Computed values

Calculations on ZrTi2Ni3Si3 (P3m1) (-1.5% biaxial strain in the (0001) plane) with GW (G₀W₀@r2SCAN) yield a calculated minimum vertical band gap of 1.568 eV.

Calculations on ordered In0.8Al0.2P (I-4m2, tetragonal) with B3PW91 yield a calculated minimum vertical band gap of 2.115 eV. In experiments on In0.8Al0.2P (P63mc), the band gap is 1.8 eV (nanostructure, 300 K, broad cathodoluminescence peak assigned to the shell).

Calculations on ordered KNa0.5Li0.5ZnSe2 (C222, orthorhombic) with evGW0@PBEsol yield a calculated minimum vertical band gap of 2.873 eV.

Calculations on LaSrF5 (C2/c, monoclinic) with PBEsol yield a calculated minimum vertical band gap of 6.944 eV.

Calculations on zinc-blende Si0.5Ge0.5 with GLLB-SC yield a calculated minimum vertical band gap of 2.283 eV.

With HSE06, we obtain for RbNCO (R3m, rhombohedral) a calculated minimum vertical band gap of 5.865 eV.

With BEEF-vdW, we obtain for Ca2Sr2Sb2Se (I4/mmm, tetragonal) a calculated minimum vertical band gap of 1.058 eV.

Calculations on BaNb2O6 (Pmma) (+2.4% biaxial strain in the (001) plane) with B3LYP yield a calculated minimum vertical band gap of 4.053 eV. As measured, unstrained BaNb2O6 (C2221) has a band gap of 3.77 eV (powder, diffuse reflectance).

Calculations on Ag3PS4 (Pmn2_1, orthorhombic) with GW (G₀W₀@r2SCAN) yield a calculated minimum vertical band gap of 2.155 eV. Measurements on it find an optical gap of 2.43 eV (at room temperature, by diffuse reflectance).

With PBEsol, we obtain for the (100) Au2RbPSe4 surface (I222, orthorhombic) (12.8 Å film) a calculated minimum vertical band gap of 1.188 eV.

With HSE06, we obtain for NbScSr2O6 (C2/m, monoclinic) (+1.2% shear strain between [001] and [010]) a calculated minimum vertical band gap of 4.577 eV.

With HISS, we obtain for a (110) film of TiSrF6 (about 9 Å thick (on the ordered crystal's own axes), with Cl for the outermost F) a calculated minimum vertical band gap of 2.411 eV.

Calculations on Y2GeO5 (C2/c) with BLYP yield a calculated minimum vertical band gap of 4.412 eV.

Calculations on Ga2TeSe4 (I4/m, tetragonal) (+1% uniaxial strain along [001]) with GLLB-SC yield a calculated minimum vertical band gap of 2.868 eV.

With HSE06, we obtain for SrCaF4 (Cmcm) a calculated minimum vertical band gap of 7.448 eV.

With HISS+SOC, we obtain for the (11-20) Cu2BaSe2 surface (P-3m1, trigonal) (8.3 Å film) a calculated minimum vertical band gap of 2.245 eV. When bulk Cu2BaSe2 (Pnma) is measured, the band gap is 1.63 eV (diffuse reflectance).

Calculations on Ca4N2Se (Cmcm, orthorhombic) with HSE06 yield a calculated minimum vertical band gap of 1.885 eV.

Calculations on ScHg2AgSe4 (I-42m, tetragonal) (on the lattice of AgHg2AlSe4) with PBEsol yield a calculated minimum vertical band gap of 0.703 eV.

With HSE06, we obtain for BaNaSb (P4/nmm, tetragonal) (on the lattice of NaBaAs) a calculated minimum vertical band gap of 0.767 eV.

With SCAN+rVV10, we obtain for ZrCaSeO6 (P312, trigonal) a calculated minimum vertical band gap of 2.742 eV.

Calculations on Co2LiIO6 (R3, rhombohedral) with N12-SX yield a calculated minimum vertical band gap of 2.692 eV.

Calculations on zinc-blende CdS (F-43m, cubic) (+2.25% shear strain between [001] and [110]) with SCAN0 yield a calculated minimum vertical band gap of 2.936 eV. As measured, unstrained CdS (zincblende, F-43m) has a band gap of 2.31 eV (direct).

Calculations on HgCd5S4Se2 (P3m1, trigonal) with SCAN+rVV10 yield a calculated minimum vertical band gap of 0.636 eV.

Calculations on LaCO3F (P-62m, hexagonal) (+1.2% shear strain between [0001] and [11-20]) with HISS+SOC yield a calculated minimum vertical band gap of 8.136 eV.

Calculations on MgBa2S3 (P-3m1, trigonal) with SCAN yield a calculated minimum vertical band gap of 2.810 eV.

With LDA, we obtain for OsNbLiSi (F-43m, cubic) (remark: doubtful: the gap is so narrow that the bands may be crossed or inverted) a calculated minimum vertical band gap of 1.329 eV.

With LDA, we obtain for GeC (P-6m2, hexagonal) (-2% biaxial strain in the (0001) plane) a calculated minimum vertical band gap of 1.919 eV.

Calculations on HgSrO2 (P6_3/mmc, hexagonal) (on the lattice of CaHgO2) with HSE06 yield a calculated minimum vertical band gap of 3.907 eV.

Calculations on K2NaLuF6 (I4/m) with PBEsol yield a calculated minimum vertical band gap of 5.657 eV.

Calculations on ZnS (P3m1, trigonal) (+1% biaxial strain in the (11-20) plane) with HSEsol yield a calculated minimum vertical band gap of 3.148 eV. In experiments on unstrained ZnS (β, F-43m), the band gap is 3.6 eV (0 K).

With HISS, we obtain for GaKO2 (Pna2_1, orthorhombic) (on the lattice of KAlO2) a calculated minimum vertical band gap of 6.247 eV.

Calculations on PNO (Cc) (+3% biaxial strain in the (001) plane) with HSE06 yield a calculated minimum vertical band gap of 7.053 eV.